DFT results

According to r2SCAN meta-GGA, EuOsRhB2 [F222, #22] has a Eu 5d projected DOS at the Fermi level (states/eV per Eu atom) of 0.20, a Eu 4f projected DOS at the Fermi level (states/eV per Eu atom) of 2.32, an Os 5d projected DOS at the Fermi level (states/eV per Os atom) of 0.41, a Rh 4d projected DOS at the Fermi level (states/eV per Rh atom) of 0.31 and a B 2p projected DOS at the Fermi level (states/eV per B atom) of 0.16. At the r2SCAN meta-GGA level, Rb2NdPuO6 [Fm-3m, #225] shows a Pu-site m_spin magnitude (incl. SOC, excl. 4f moments) of 1.12 μB. According to r2SCAN+rVV10, Rb3Ca2Br3Cl4 [Immm, #71] has an E_above_hull of 45 meV atom⁻¹, a cohesion energy of 3.76 eV per atom and a calculated density of 2.92 g/cm3. At the r2SCAN meta-GGA level, Cs2Ti5O11 (cesium pentatitanate) [C2/m, #12] shows a m_e* (DOS) of 5.2 m₀, an effective DOS N_c (T = 300 K) of 3e+20 per cm³, an energy of the next conduction band above the lowest one of 0.13 eV, an effective hole mass of 27 m₀, a hole density-of-states effective mass of 14 m₀ and a valence-band effective DOS at room temperature of 1.4e+21 per cm³. According to r2SCAN+rVV10, In5Bi3 [I4/mcm] has a 5s-projected electron count per In site in the occupied bands of 1.4, an occupied In 5s band center relative to the Fermi level of -4.53 eV, a 5p-projected electron count per In site in the occupied bands of 1.6, a 6s-projected electron count per Bi site in the occupied bands of 1.7, an occupied Bi 6s band center relative to the Fermi level of -10.60 eV and a 6p-projected electron count per Bi site in the occupied bands of 3.2. At the r2SCAN with HSE06 band edges level, the point defect V_Cu in Cu2InAlS4 [I-4, #82] (growth environment most conducive to this defect, lattice site 2c (0, 0.5, 0.25)) shows a defect formation enthalpy with the Fermi energy at midgap of -0.05 eV. At the r2SCAN+rVV10 level, Rb7K5O6 [Amm2, #38] shows an effective mass of electrons of 0.41 m₀. At the r2SCAN+U level, CuCr3(PO4)4 [Pm, #6] (evaluated at temperature T = 300 K) shows a phonon thermal conductivity of 11 W m⁻¹ K⁻¹, an isotope-pure lattice thermal conductivity (LTC) of 12 W m⁻¹ K⁻¹, a κ_ph with boundary scattering for 100 nm grains of 6.3 W m⁻¹ K⁻¹, a lattice heat diffusivity of 4.6 mm²/s, a heat capacity at constant volume (C_v) of 2.50 MJ/(m³ K) and an anharmonic phonon line width in % of frequency (heat-capacity-weighted average) of 1.0. At the r2SCAN+D4, from the Fermi surface level, SbTe2 [P-3m1, #164] shows a ⟨ω_p⟩ of 4.54 eV. According to r2SCAN meta-GGA, ScNiIn [P-62m, #189] has a Sc 3d projected DOS at the Fermi level (states/eV per Sc atom) of 1.03, a Ni 3d projected DOS at the Fermi level (states/eV per Ni atom) of 0.49, an In 5s projected DOS at the Fermi level (states/eV per In atom) of 0.026 and an In 5p projected DOS at the Fermi level (states/eV per In atom) of 0.69. At the r2SCAN meta-GGA level, CaLa2Pd3 [P4/mmm, #123] shows an E_form of -0.75 eV per atom. Experimentally, DyTl (Pm-3m) has a volume of 26.22 Å³/atom (diffraction). At the r2SCAN meta-GGA level, DyTl [Pm-3m] shows a volume of 26.7 Å³ per atom. At the r2SCAN meta-GGA level, Zr2Co2Au [P4/mbm, #127] shows a Co–Co nearest-neighbor distance of 2.35 Å, a Zr–Co nearest-neighbor distance of 2.62 Å and a Co–Au nearest-neighbor distance of 2.82 Å. At the r2SCAN meta-GGA level, FeGa3 [P42/mnm] shows a F_vib including zero-point energy at 50 K of 34 meV atom⁻¹, a F_vib including zero-point energy at 100 K of 31 meV atom⁻¹, a F_vib including zero-point energy at 200 K of 14 meV atom⁻¹, a F_vib including zero-point energy at 298 K of -13 meV atom⁻¹, a F_vib including zero-point energy at 600 K of -140 meV atom⁻¹ and a F_vib including zero-point energy at 1000 K of -367 meV atom⁻¹. At the r2SCAN+rVV10 level, Gd2SnI2 [P-3m1, #164] (evaluated at temperature T = 600 K) shows a median phonon MFP for thermal transport of 16 nm, a median v_g (heat carriers) of 1.4 km s⁻¹ and a median heat-carrier lifetime of 11 ps. According to r2SCAN meta-GGA, the interface between AlO1.09N0.27 and 4H-SiC (remark: a learned potential made the glass) has a dielectric film density of 2.88 g/cm3 and an insulator ε_∞ of 2.95. At the r2SCAN meta-GGA level, YZrRu2 [P4/mmm, #123] shows an Y–Ru nearest-neighbor distance of 2.88 Å and a Zr–Ru nearest-neighbor distance of 2.88 Å. According to the RPA on formation and cohesion (on r2SCAN's orbitals), Ti4H9 [I4/mmm, #139] has a RPA atomization energy per atom of 3.38 eV per atom. At the r2SCAN meta-GGA level, MnNi3 [Pmmm, #47] shows an E_form of -0.11 eV per atom. At the DFT-LDA level, a (010)-oriented surface of MnB4 (manganese tetraboride) [Pnnm, #58] (d_slab = 8.0 Å) shows a calculated bandgap of 0.00 eV. At the DFT (PBEsol) level, La3GaC [Pm-3m] shows a bulk modulus of 60 GPa. At the r2SCAN+rVV10 level, Rb8As2Se [Immm, #71] shows an E_form of -0.64 eV per atom. According to r2SCAN meta-GGA, Ba2Ag6ZnGa [R-3m, #166] has a shear modulus μ of 15.9 GPa, a modulus of elasticity in tension of 43.4 GPa, a Poisson coefficient of 0.36, a calculated density of 7.06 g/cm3, a bulk modulus under hydrostatic loading of 53.2 GPa and a universal anisotropy of 1.6. At the r2SCAN+rVV10 level, C6H10Cl6N4Sn [P2_1/c, #14] shows a m_e* (DOS) of 1.9 m₀, an effective DOS N_c (T = 300 K) of 6.7e+19 per cm³, an energy of the next conduction band above the lowest one of 0.07 eV, an effective hole mass of 4.1 m₀, a hole density-of-states effective mass of 4.0 m₀ and a valence-band effective DOS at room temperature of 2e+20 per cm³. At the r2SCAN+U and HSE06 level, BaCo2(P2O7)2 [P-1, #2] shows a frequency of the most intense IR-active phonon of 1098 1/cm, an intensity of the strongest infrared line of 3813 km/mol, a total IR intensity of 21137 km/mol and a wavenumber of the highest-lying longitudinal polar phonon of 1265 1/cm. At the BLYP+D3(BJ) level, Ga2SeS [P2/m, #10] shows a volume of 23.1 Å³ per atom. As measured, unstrained MoB (β, Cmcm) has a band gap of 0 eV (metallic, no gap). According to r2SCAN+D3(BJ)-ATM, beta-MoB [Cmcm] (-1.6% uniaxial strain along [010]) has a calculated bandgap of 0.00 eV. According to r2SCAN meta-GGA, Y3PtGa3 [C2/m, #12] has a small-sphere absorption in water over the 400–700 nm range of 21 μm²/μm³ and a small-sphere absorption in water over the 700–1350 nm range of 6.5 μm²/μm³. At the r2SCAN meta-GGA level, ε-dititanium nitride shows a stiffness matrix element C11 of 311 GPa, a stiffness matrix element C12 of 212 GPa, a stiffness matrix element C13 of 110 GPa, a stiffness matrix element C33 of 464 GPa, a stiffness matrix element C44 of 152 GPa and a stiffness matrix element C66 of 157 GPa. According to HSE06 hybrid DFT, NaTl3(SeO4)2 [P-3m1, #164] has a calculated direct gap E_g^dir of 4.57 eV, a bandgap calculated with spin–orbit coupling (SOC) of 4.38 eV and a calculated direct band gap with SOC of 4.41 eV. According to r2SCAN meta-GGA, CaTiPt2Al [I-4m2, #119] has an abs(C_Q) for Ti of 9.35 MHz, a highest NQR transition frequency for Ti of 2.00 MHz, a principal EFG component V_zz at the Al site of 0.95 ×10²¹ V/m², a (V_xx − V_yy)/V_zz at the Al site of 0.00, an abs(C_Q) for Al of 3.36 MHz and a highest NQR transition frequency for Al of 1.01 MHz. According to r2SCAN meta-GGA, Y6NiRu5 [Immm, #71] has a volume of 19.5 Å³ per atom.